Computed values

V2SeS3 in C2/m / r2SCAN + SOC / magnetocrystalline anisotropy constant 0.14 MJ/m³ / E_MCA 0.050 meV per magnetic atom / μ₀H_a 1.7 T / magnetic hardness parameter κ 2.00 / upper bound on (BH)_max 9 kJ/m³ / spin magnetisation 0.21 T
PbSiF6 in R-3m / r2SCAN / fluorine 2p occupation number per atom 5.6 / band center ε_2p − E_VBM of occupied F states -2.31 eV
HfRh6In5 in Cmmm / r2SCAN / stiffness matrix element C11 265 GPa / stiffness matrix element C12 111 GPa / stiffness matrix element C13 154 GPa / stiffness matrix element C22 265 GPa / stiffness matrix element C23 152 GPa / stiffness matrix element C33 216 GPa
BaTeO4 in I4_1/a / r2SCAN / hole eff. mass (ab plane) 11 m₀ / effective mass of holes in the c direction 13 m₀
InSbSe in C2/m / r2SCAN+rVV10 / crystallographic density Dx 6.19 g/cc / formation energy with respect to competing phases 86 meV atom⁻¹ / cohesive energy 3.07 eV per atom / total density of states (TDOS) at EF 0.24 per eV per atom
BiSe in P-3m1, (0001) surface / r2SCAN+D4 / surface energy γ 0.1 J/m²
MnCaSe2 in R-3m / r2SCAN (remark: not the ground state) / formation energy -1.6 eV per atom
wurtz-stannite Ag2HgGeS4 / r2SCAN / average electron effective mass 0.12 m₀
TiPbSe in P4/nmm / PBEsol / formation energy -0.3 eV per atom
Zr2TiPd4As4 in Pm, (001) surface plane, a half-occupied layer of As termination above Zr and, on the other side, a half-occupied layer of As termination above Pd, Pd, As and Ti / r2SCAN / averaged surface energy E_surf 1.38 J/m² / average isotropic surface stress (positive = tensile) 0.6 N/m
Pd4Al in P2_13 / r2SCAN / stiffness matrix element C11 221 GPa / stiffness matrix element C12 154 GPa / stiffness matrix element C44 54.5 GPa
film of Al(111) [Fm-3m] on TaNi3(001) [Pmmn] / r2SCAN+rVV10 / ideal work of separation (W_sep) 4.11 J/m² / minimum distance across the interface d_min 2.30 Å / work function of Al minus that of TaNi3 -0.753 eV
Nb2MoO6 in P2/c / r2SCAN+U and PBEsol+U / static relative permittivity 33
P63mc GaN(0001)A on Fm-3m CeO2(111) / r2SCAN+rVV10 with HSE06 band edges / valence band step from CeO2 to GaN 0.71 eV / conduction band step from CeO2 to GaN 0.43 eV
IrP3O9 in P-1 / r2SCAN / stiffness matrix element C44 57.6 GPa / stiffness matrix element C55 49.3 GPa / stiffness matrix element C66 19.0 GPa / stiffness matrix element C14 -17.6 GPa / stiffness matrix element C15 -6.3 GPa / stiffness matrix element C16 -2.3 GPa
Sc4SbN3 in P6_3/mmc, at T = 600 K / r2SCAN (remark: metallic, and in good metals electrons carry most of the heat; the lattice part leaves out scattering by electrons, so may be too high) / lattice thermal conductivity κL 5.0 W/(m·K) / phonon thermal conductivity of the isotopically pure crystal 5.0 W/(m·K) / lattice contribution to the thermal conductivity with 100 nm grains 4.2 W/(m·K) / phononic thermal diffusivity 1.8 mm²/s / ρc_v 2.79 MJ/(m³ K) / heat-capacity-weighted anharmonic linewidth-to-frequency ratio in percent 2.1
SrCu2O2 in I4_1/amd / r2SCAN / lattice constant a 5.459 Å / c-axis length 9.795 Å / crystallographic density Dx 5.614 g/cc / avg. NN distance rNN 1.956 Å / shortest O nearest-neighbour distance 1.833 Å / largest O–ligand distance in the first coordination shell 1.833 Å [lab value: a = 5.469, c = 9.826 Å (powder), density 5.51 g/cm³ (single crystal, direct density measurement)]
C5H7BClNO2 in Pc / r2SCAN+rVV10 / stiffness matrix element C44 11.3 GPa / stiffness matrix element C55 16.3 GPa / stiffness matrix element C66 20.8 GPa / stiffness matrix element C15 -5.3 GPa / stiffness matrix element C25 9.1 GPa / stiffness matrix element C35 -8.8 GPa
PdCuIn4 in P4/mmm / r2SCAN / reflectivity (450 nm) 78 % / reflectivity (550 nm) 69 % / reflectivity (633 nm) 65 % / reflectivity (650 nm) 66 %
Cs2SICl3Br2 in Fmm2 / r2SCAN+SOC / calculated bandgap 1.5 eV
TlVTeO6 in P-31c / r2SCAN / net magnetization 0.0 μB per atom
La2Ta2O5Se2 in I4/mmm / r2SCAN / colour parameter L* 39 / colour parameter a* 0.00 / colour coordinate b* -8 / C*ab 8
Ti2TaMoCo12 in Fmm2, at 2.5 gigapascals / MACE-MPA-0 (machine-learned potential) / volume 12 Å^3/atom
ScPtAs in P-62m / r2SCAN / colour parameter L* 76 / colour parameter a* -3 / colour coordinate b* 2 / C*ab 4